| Crystal | Symmetry | Case | Theory | Remark | Result | experiment |
|---|---|---|---|---|---|---|
| Se1 Te1 Zn2 | P-4m2, No. 115 | +2% uniaxial strain along [001] | r²SCAN+rVV10 | - | hole effective mass (harmonic mean over directions) 0.242 m_e | - |
| cupric oxide | P4_2/mnm, No. 136 | - | PET-OMat-S (machine-learned potential) | doubtful: the cell is unstable against strain in DFT | VRH shear modulus G 9.82 GPa; Hill-averaged Young's modulus 28.75 GPa; elastic tensor component C11 174.8 GPa; elastic tensor component C12 110.7 GPa; elastic tensor component C13 111.3 GPa; elastic tensor component C33 165.4 GPa | CuO (C2/c): shear modulus = 47 GPa (polycrystal, measured elastic data extrapolated to full density), Young's modulus = 125 GPa (polycrystal, measured elastic data extrapolated to full density) |
| La1 Rh1 Si2 | Cmcm, No. 63 | - | PBEsol with the coupling to phonons | - | electronic specific heat coefficient γ 7.70 mJ/(mol K²) | - |
| ilmenite-type cadmium titanate | - | - | optB88-vdW | - | formation energy from the elements -2.64 eV per atom | formation enthalpy = -1231 kJ/mol, or -2.551 eV/atom (298 K, Barin's thermochemical tables) |